The first ionisation energy of plutonium (Pu) is 6.03 eV.

For americium (Am), the first ionisation energy is 5.97 eV.

The first ionisation energy of the Cm atom is 5.99 eV.

The first ionisation energy of Bk is 6.20 eV.

The first ionisation energy of Cf is 6.28 eV.

The first ionisation energy of the Es atom is 6.37 eV.

The first ionisation energy of No is 6.63 eV.

Lr has a first ionisation energy of 4.96 eV.